* Ti3O in P-31c: r2SCAN+rVV10 V/N 13 Å^3/atom; vs experiment: volume 13.72 Å³/atom (diffraction)
* ZrSn3S7Te in P3m1: r2SCAN+rVV10 V/N 24 Å^3/atom
* KTlSnBr6 in P-31c: r2SCAN+rVV10 V/N 36 Å^3/atom
* Co2Pt2Ni3 in Cmmm: EAM (force field) V/N 12 Å^3/atom
* Rb2AgSbCl6 in P2_1/c: r2SCAN+rVV10 V/N 29 Å^3/atom
* Hf4IrAu in P4/mmm, +3% uniaxial strain along [001]: LDA V/N 19 Å^3/atom
* MgPtGa3 in I4mm: PBEsol V/N 18 Å^3/atom
* PrBO3 in Pnma: HSE06 V/N 12 Å^3/atom